DFT results

TlC4O2F2 (space group No. 2)
functional: r²SCAN
elastic constant C11: 17.6 GPa
elastic constant C12: 12.8 GPa
elastic constant C13: 16.0 GPa
elastic constant C22: 29.6 GPa
elastic constant C23: 27.9 GPa
elastic constant C33: 88.1 GPa

KNaIn2As2 (space group No. 8), (1,1) superlattice
functional: r²SCAN
mean atomic volume: 29 Å3/atom

L12 Ni3Fe
functional: PBEsol
electronic DOS in a window of about ±0.2 eV centered on the Fermi energy: 0.742 states/eV per atom
Fermi velocity averaged over the Fermi surface: 2.972 10⁵ m/s
spin polarization P close to the Fermi level: -57.50 %
maximum local spin moment: 2.870 μ_B
experiment: ordered moment 2.97 μB (Cu3Au type, for Fe, ordered, neutron diffraction)

Sc11Nb3O24 (space group No. 1)
functional: r²SCAN
remark: signs depend on the cell's orientation
d21: -0.2 pC/N
d22: 0.9 pC/N
d23: 1.5 pC/N
d24: 0.1 pC/N
d25: -2.2 pC/N
d26: -1.8 pC/N

Ca3NbN3 (space group No. 63), calculated at 600 K
functional: r²SCAN
phonon frequency below which 50% of the heat is carried for a grain size of 100 nm: 89 cm-1
phonon frequency below which 90% of the heat is carried for a grain size of 100 nm: 273 cm-1

RuOF3 (space group P212121)
functional: r²SCAN
phonon free energy at 50 K: 66 meV per atom
phonon free energy at 100 K: 65 meV per atom
phonon free energy at 200 K: 55 meV per atom
phonon free energy at 298 K: 38 meV per atom
phonon free energy at 600 K: -50 meV per atom
phonon free energy at 1000 K: -222 meV per atom

TaV3Ru6 (space group No. 11)
functional: r²SCAN
rms electron velocity at the Fermi level: 2.63 10⁵ m/s
intraband plasma frequency for a-axis polarisation: 2.11 eV
ωp,b: 3.12 eV
unscreened plasma frequency along c: 2.51 eV

palmierite-type strontium orthovanadate
functional: r²SCAN
depth of the electron polaron state below the conduction band minimum: 2.03 eV
electron self-trapping energy: 0.85 eV

Ti2Mo4Si5 (space group Ibam)
functional: r²SCAN
optical dielectric constant (real part, 633 nm): 4.0
ε″(633 nm): 23

Na2MnCl4 (space group No. 55)
functional: r2SCAN+U
average Bader volume per Na atom: 9.6 Å^3
average Bader volume per Mn atom: 11.5 Å^3
average Bader volume per Cl atom: 31.4 Å^3

LuBeF5 (space group Pnma)
functional: PBE0
remark: without LO-TO splitting
highest-frequency Γ mode without LO–TO splitting: 934 cm-1

Li2In2GeSe6 (space group Cc)
functional: r2SCAN+rVV10
mean atomic volume: 26 Å3/atom
experiment: volume 25.68 Å³/atom (296 K, diffraction)

Li4Yb(BO3)2 (space group No. 58)
functional: r²SCAN
interband ε2 at 0.5 eV: 0.40
interband ε2 at 0.75 eV: 0.37
interband ε2 at 1 eV: 0.51
interband ε2 at 1.25 eV: 1.1
interband ε2 at 1.5 eV: 0.66
interband ε2 at 2 eV: 1.1

Cu2Sb-type manganese aluminum germanide (space group No. 129), +1% [100] uniaxial strain, lateral dimensions fixed
functional: PBEsol
mean NN distance: 2.508 Å
smallest first-neighbour distance of germanium: 2.499 Å
longest Ge bond length in the first coordination shell: 2.737 Å

Na2Cr2PuS6 (space group No. 12)
functional: r²SCAN
mean atomic volume: 21 Å3/atom

Cs2BrF (space group No. 129)
functional: r2SCAN+rVV10
Vzz(Br): -1.43 ×10²¹ V/m²
EFG asymmetry (Br): 0.00
magnitude of the Br quadrupole coupling constant: 10.7 MHz
highest ν_NQR(Br): 5.33 MHz
Vzz(F): -0.22 ×10²¹ V/m²
EFG asymmetry (F): 0.00

Ge0.381Ti0.619O2 (space group P42/mnm), random alloy
functional: r²SCAN
mean atomic volume: 10 Å3/atom

Mg3ZnTe4 (space group No. 215)
functional: r2SCAN+rVV10
mean on-site interatomic force constant (IFC) for Mg: 83 N/m
mean on-site interatomic force constant (IFC) for Zn: 76 N/m
mean on-site interatomic force constant (IFC) for Te: 101 N/m

chalcopyrite silver gallium telluride
functional: HSEsol
magnetization M: 0.0 Bohr magnetons per atom

BaLaAgS3 (space group No. 62)
functional: r2SCAN+rVV10
Vzz(Ag): -2.72 ×10²¹ V/m²
EFG asymmetry (Ag): 0.82
Vzz(Ba): -2.14 ×10²¹ V/m²
EFG asymmetry (Ba): 0.92
magnitude of the Ba quadrupole coupling constant: 12.2 MHz
highest ν_NQR(Ba): 6.91 MHz

Ti12TaSn3 (space group No. 47)
functional: r²SCAN
total ms (with SOC): 5.45 μB per formula unit

LaAu2Li2 (space group I4/mmm), -1.6% biaxial strain in the (001) plane
functional: TM
electronic DOS in a window of about ±0.2 eV centered on the Fermi energy: 0.472 states/eV per atom
strain energy per atom: 3.180 meV per atom
average in-plane normal stress (+ tensile, − compressive): -1.475 GPa

VWO4 (space group No. 65)
functional: r²SCAN
site-projected magnetic moment of V: 1.50 μ_B
site-projected magnetic moment of W: 0.14 μ_B

V3MnRu2 (space group No. 123)
functional: r²SCAN
Curie-Weiss temperature θCW: -2670 K
magnon bandwidth: 783 meV

Ni5Te3 (space group Pmmn), (102) surface, no spin
functional: r²SCAN
γ_surf: 0.4 J m-2

SrCa2VF8 (space group No. 10)
functional: r2SCAN+U
hole effective mass along a: 2.3 m_e

SrMgAu2Ge (space group Imm2)
functional: r²SCAN
CIELAB lightness L*: 79
CIELAB a* (+ red, − green): -2
CIE 1976 b* coordinate: 5
C* value in CIELAB color space: 6

a-O63.64La18.18Si18.18, Al_Si defect, site-averaged, EF at VBM, μ from fcc Al and elemental Si
functional: r²SCAN
remark: the same calculation in HSE06 failed its lab check; a learned potential made the glass
formation energy in charge state 0: 2.01 eV
formation energy in charge state -1: 2.60 eV

WNbS4 (space group P-6m2)
functional: HSE06+D3(BJ)
computed band gap: 0.0 eV

HfNiPtZn (space group No. 119)
functional: r²SCAN
Hf 5d partial density of states at the Fermi level per eV per Hf atom: 0.30
Ni 3d partial density of states at the Fermi level per eV per Ni atom: 0.47
Pt 5d partial density of states at the Fermi level per eV per Pt atom: 0.12
Zn 3d partial density of states at the Fermi level per eV per Zn atom: 0.007

Zr3TiAg2Cu2 (space group I4mm)
functional: PBEsol
longitudinal sound velocity vl (polycrystalline): 4.953 km s⁻¹
polycrystalline shear wave velocity: 2.533 km s⁻¹
Debye temperature (elastic): 326.1 K

CaNi3 (space group No. 166)
functional: r²SCAN
remark: the magnetic order is undecided
magnetization M: 0.3 Bohr magnetons per atom